{"formula": "Ag1 Al2 Zn1", "sg": "#12", "xc": "r2SCAN", "E_hull [meV atom⁻¹]": 43, "E_coh per atom [eV per atom]": 2.87, "total density of states (TDOS) at E_F [per eV per atom]": 0.29, "band-structure Sommerfeld coefficient γ_band [mJ/(mol K²)]": 2.68, "mass density [g/cm3]": 5.92}
{"formula": "La6OsPt2Cl3", "sg": "C2/m", "xc": "r²SCAN+rVV10", "E_hull [meV atom⁻¹]": 0.0, "E_coh per atom [eV per atom]": 5.67, "total density of states (TDOS) at E_F [per eV per atom]": 0.64, "band-structure Sommerfeld coefficient γ_band [mJ/(mol K²)]": 18.1, "mass density [g/cm3]": 7.41, "formation energy E_f calculated with spin–orbit coupling (SOC) [eV per atom]": -1.471}
{"formula": "Ag4 Ba3 Ga4", "sg": "#71", "xc": "r2SCAN", "E_hull [meV atom⁻¹]": 89, "E_coh per atom [eV per atom]": 2.94, "total density of states (TDOS) at E_F [per eV per atom]": 0.65, "band-structure Sommerfeld coefficient γ_band [mJ/(mol K²)]": 16.9, "mass density [g/cm3]": 6.33}
{"formula": "Co3 Ge1 Ti2", "sg": "#194", "xc": "r2SCAN", "E_hull [meV atom⁻¹]": 123, "E_coh per atom [eV per atom]": 4.92, "total density of states (TDOS) at E_F [per eV per atom]": 0.90, "band-structure Sommerfeld coefficient γ_band [mJ/(mol K²)]": 12.78, "mass density [g/cm3]": 7.64}
{"formula": "F6 K2 Na1 Zn1", "sg": "#225", "xc": "r2SCAN", "E_hull [meV atom⁻¹]": 0.0, "E_coh per atom [eV per atom]": 3.60, "total density of states (TDOS) at E_F [per eV per atom]": 0.61, "band-structure Sommerfeld coefficient γ_band [mJ/(mol K²)]": 14.5, "mass density [g/cm3]": 3.32}
{"formula": "Ca1 Cu1 Si3 Y1", "sg": "#69", "xc": "r2SCAN", "E_hull [meV atom⁻¹]": 18, "E_coh per atom [eV per atom]": 4.68, "total density of states (TDOS) at E_F [per eV per atom]": 0.38, "band-structure Sommerfeld coefficient γ_band [mJ/(mol K²)]": 5.46, "mass density [g/cm3]": 3.97}
{"formula": "Co1 Rh9 V2", "sg": "#123", "xc": "r2SCAN", "E_hull [meV atom⁻¹]": 20, "E_coh per atom [eV per atom]": 5.52, "total density of states (TDOS) at E_F [per eV per atom]": 0.72, "band-structure Sommerfeld coefficient γ_band [mJ/(mol K²)]": 20.4, "mass density [g/cm3]": 11.24}
{"formula": "Mo3 Pd1 Ti4", "sg": "#47", "xc": "r2SCAN", "E_hull [meV atom⁻¹]": 53, "E_coh per atom [eV per atom]": 5.19, "total density of states (TDOS) at E_F [per eV per atom]": 1.05, "band-structure Sommerfeld coefficient γ_band [mJ/(mol K²)]": 19.84, "mass density [g/cm3]": 7.79}
{"formula": "In3Ga3Sn", "sg": "P63/m", "xc": "r2SCAN", "E_hull [meV atom⁻¹]": 136, "E_coh per atom [eV per atom]": 2.57, "total density of states (TDOS) at E_F [per eV per atom]": 0.44, "band-structure Sommerfeld coefficient γ_band [mJ/(mol K²)]": 7.21, "mass density [g/cm3]": 6.86, "formation energy E_f calculated with spin–orbit coupling (SOC) [eV per atom]": 0.137}
{"formula": "Cu1 Hf5 Mn4", "sg": "#123", "xc": "r2SCAN", "E_hull [meV atom⁻¹]": 121, "E_coh per atom [eV per atom]": 4.90, "total density of states (TDOS) at E_F [per eV per atom]": 0.87, "band-structure Sommerfeld coefficient γ_band [mJ/(mol K²)]": 20.5, "mass density [g/cm3]": 11.62, "formation energy E_f calculated with spin–orbit coupling (SOC) [eV per atom]": -0.051}
{"formula": "In6 Mg12 Ru1", "sg": "#148", "xc": "r2SCAN", "E_hull [meV atom⁻¹]": 47, "E_coh per atom [eV per atom]": 2.26, "total density of states (TDOS) at E_F [per eV per atom]": 0.38, "band-structure Sommerfeld coefficient γ_band [mJ/(mol K²)]": 16.9, "mass density [g/cm3]": 4.34}
{"formula": "ZrPt2Au", "sg": "I4/mmm", "xc": "r2SCAN", "E_hull [meV atom⁻¹]": 26, "E_coh per atom [eV per atom]": 6.03, "total density of states (TDOS) at E_F [per eV per atom]": 0.30, "band-structure Sommerfeld coefficient γ_band [mJ/(mol K²)]": 2.80, "mass density [g/cm3]": 16.69, "formation energy E_f calculated with spin–orbit coupling (SOC) [eV per atom]": -0.894}
{"formula": "Cm2TeI2", "sg": "#166", "xc": "r²SCAN+rVV10", "E_hull [meV atom⁻¹]": 23, "E_coh per atom [eV per atom]": 4.16, "total density of states (TDOS) at E_F [per eV per atom]": 0.38, "band-structure Sommerfeld coefficient γ_band [×10⁻⁴ k_B/K per atom]": 1.07, "mass density [g/cm3]": 8.27, "total magnetic moment [μB per formula unit]": 0.00}
{"formula": "Au7 Y1 Zn5", "sg": "#44", "xc": "r2SCAN", "E_hull [meV atom⁻¹]": 15, "E_coh per atom [eV per atom]": 3.11, "total density of states (TDOS) at E_F [per eV per atom]": 0.32, "band-structure Sommerfeld coefficient γ_band [mJ/(mol K²)]": 9.9, "mass density [g/cm3]": 13.49, "formation energy E_f calculated with spin–orbit coupling (SOC) [eV per atom]": -0.395}
{"formula": "MgPd7Te2", "sg": "I4/mmm", "xc": "r2SCAN", "E_hull [meV atom⁻¹]": 44, "E_coh per atom [eV per atom]": 3.88, "total density of states (TDOS) at E_F [per eV per atom]": 0.46, "band-structure Sommerfeld coefficient γ_band [mJ/(mol K²)]": 10.9, "mass density [g/cm3]": 9.52, "formation energy E_f calculated with spin–orbit coupling (SOC) [eV per atom]": -0.375}
{"formula": "Cu2 S3 Sn1", "sg": "#44", "observed": "Cu2 S3 Sn1 (Cc): formation enthalpy -264 kJ/mol (from its formation enthalpy from sulphides); Cu2 S3 Sn1 (cubic, F-43m): density 4.68 g/cm³ (experimental, not X-ray)", "xc": "r2SCAN", "E_hull [meV atom⁻¹]": 19, "E_coh per atom [eV per atom]": 3.74, "total density of states (TDOS) at E_F [per eV per atom]": 0.014, "band-structure Sommerfeld coefficient γ_band [mJ/(mol K²)]": 0.18, "mass density [g/cm3]": 4.74, "formation energy E_f calculated with spin–orbit coupling (SOC) [eV per atom]": -0.419}
{"formula": "Cu5 Mn1", "sg": "#12", "xc": "r2SCAN", "E_hull [meV atom⁻¹]": 26, "E_coh per atom [eV per atom]": 3.79, "total density of states (TDOS) at E_F [per eV per atom]": 0.35, "band-structure Sommerfeld coefficient γ_band [mJ/(mol K²)]": 4.98, "mass density [g/cm3]": 8.61}
{"formula": "In2 La2 Mg1", "sg": "#127", "xc": "r2SCAN", "E_hull [meV atom⁻¹]": 61, "E_coh per atom [eV per atom]": 3.40, "total density of states (TDOS) at E_F [per eV per atom]": 0.75, "band-structure Sommerfeld coefficient γ_band [mJ/(mol K²)]": 8.80, "mass density [g/cm3]": 5.72}
{"formula": "Ge2 Ni8 P1", "sg": "#71", "xc": "r2SCAN", "E_hull [meV atom⁻¹]": 59, "E_coh per atom [eV per atom]": 4.68, "total density of states (TDOS) at E_F [per eV per atom]": 0.53, "band-structure Sommerfeld coefficient γ_band [mJ/(mol K²)]": 13.9, "mass density [g/cm3]": 8.66}
{"formula": "Au1 Br1 Se2", "sg": "#8", "xc": "r²SCAN+rVV10", "E_hull [meV atom⁻¹]": 23, "E_coh per atom [eV per atom]": 2.79, "total density of states (TDOS) at E_F [per eV per atom]": 0.04, "band-structure Sommerfeld coefficient γ_band [mJ/(mol K²)]": 0.44, "mass density [g/cm3]": 7.20, "formation energy E_f calculated with spin–orbit coupling (SOC) [eV per atom]": -0.119}
{"formula": "Au2 Pt1 Sc4 Zn1", "sg": "#166", "xc": "r2SCAN", "E_hull [meV atom⁻¹]": 3, "E_coh per atom [eV per atom]": 4.64, "total density of states (TDOS) at E_F [per eV per atom]": 0.58, "band-structure Sommerfeld coefficient γ_band [mJ/(mol K²)]": 11.04, "mass density [g/cm3]": 9.22, "formation energy E_f calculated with spin–orbit coupling (SOC) [eV per atom]": -0.887}
{"formula": "Co1 Mo1 P2", "sg": "#62", "xc": "r2SCAN", "E_hull [meV atom⁻¹]": 32, "E_coh per atom [eV per atom]": 4.87, "total density of states (TDOS) at E_F [per eV per atom]": 0.24, "band-structure Sommerfeld coefficient γ_band [mJ/(mol K²)]": 2.28, "mass density [g/cm3]": 7.08}
{"formula": "Cl8 Cs1 K2 Ru1", "sg": "#10", "xc": "r²SCAN+rVV10", "E_hull [meV atom⁻¹]": 50, "E_coh per atom [eV per atom]": 3.19, "total density of states (TDOS) at E_F [per eV per atom]": 0.16, "band-structure Sommerfeld coefficient γ_band [mJ/(mol K²)]": 4.4, "mass density [g/cm3]": 3.07}
{"formula": "Ag3Zn3Al", "sg": "P63/m", "xc": "r2SCAN", "E_hull [meV atom⁻¹]": 14, "E_coh per atom [eV per atom]": 2.41, "total density of states (TDOS) at E_F [per eV per atom]": 0.25, "band-structure Sommerfeld coefficient γ_band [mJ/(mol K²)]": 4.20, "mass density [g/cm3]": 8.36}
{"formula": "Sb1 Zn8", "sg": "#139", "xc": "r2SCAN", "E_hull [meV atom⁻¹]": 138, "E_coh per atom [eV per atom]": 1.47, "total density of states (TDOS) at E_F [per eV per atom]": 0.30, "band-structure Sommerfeld coefficient γ_band [mJ/(mol K²)]": 6.30, "mass density [g/cm3]": 7.37, "formation energy E_f calculated with spin–orbit coupling (SOC) [eV per atom]": 0.123}
{"formula": "Bi1 Cr1 Pd14", "sg": "#123", "xc": "r2SCAN", "E_hull [meV atom⁻¹]": 25, "E_coh per atom [eV per atom]": 4.04, "total density of states (TDOS) at E_F [per eV per atom]": 1.27, "band-structure Sommerfeld coefficient γ_band [mJ/(mol K²)]": 47.8, "mass density [g/cm3]": 11.78, "formation energy E_f calculated with spin–orbit coupling (SOC) [eV per atom]": -0.079}
{"formula": "La6 Pd1 Rh3", "sg": "#11", "xc": "r2SCAN", "E_hull [meV atom⁻¹]": 21, "E_coh per atom [eV per atom]": 5.08, "total density of states (TDOS) at E_F [per eV per atom]": 0.76, "band-structure Sommerfeld coefficient γ_band [mJ/(mol K²)]": 17.8, "mass density [g/cm3]": 7.10}
{"formula": "Ag1 Cu2 Mg3 Y3", "sg": "#189", "xc": "r2SCAN", "E_hull [meV atom⁻¹]": 9, "E_coh per atom [eV per atom]": 3.35, "total density of states (TDOS) at E_F [per eV per atom]": 0.81, "band-structure Sommerfeld coefficient γ_band [mJ/(mol K²)]": 17.28, "mass density [g/cm3]": 4.80}
{"formula": "Ag2 Bi2 Pd5", "sg": "#12", "xc": "r2SCAN", "E_hull [meV atom⁻¹]": 92, "E_coh per atom [eV per atom]": 3.54, "total density of states (TDOS) at E_F [per eV per atom]": 0.56, "band-structure Sommerfeld coefficient γ_band [mJ/(mol K²)]": 11.97, "mass density [g/cm3]": 11.81, "formation energy E_f calculated with spin–orbit coupling (SOC) [eV per atom]": -0.080}
{"formula": "C2 Ge1 Mn4 Si1", "sg": "#187", "xc": "r2SCAN", "E_hull [meV atom⁻¹]": 105, "E_coh per atom [eV per atom]": 4.68, "total density of states (TDOS) at E_F [per eV per atom]": 0.08, "band-structure Sommerfeld coefficient γ_band [mJ/(mol K²)]": 1.44, "mass density [g/cm3]": 6.56}
{"formula": "hcp Co", "sg": "P63/mmc", "observed": "cohesive energy 102 kcal/mol (hcp, heat of sublimation), Sommerfeld coefficient 4.5 mJ/(mol K²), density 8.8 g/cm³ (hcp, 298 K)", "xc": "r2SCAN", "E_hull [meV atom⁻¹]": 34, "E_coh per atom [eV per atom]": 4.70, "total density of states (TDOS) at E_F [per eV per atom]": 0.79, "band-structure Sommerfeld coefficient γ_band [mJ/(mol K²)]": 1.85, "mass density [g/cm3]": 9.21}
{"formula": "V3Mn4Fe", "sg": "P4/mmm", "xc": "r2SCAN", "E_hull [meV atom⁻¹]": 60, "E_coh per atom [eV per atom]": 4.07, "total density of states (TDOS) at E_F [per eV per atom]": 0.67, "band-structure Sommerfeld coefficient γ_band [mJ/(mol K²)]": 12.64, "mass density [g/cm3]": 6.81}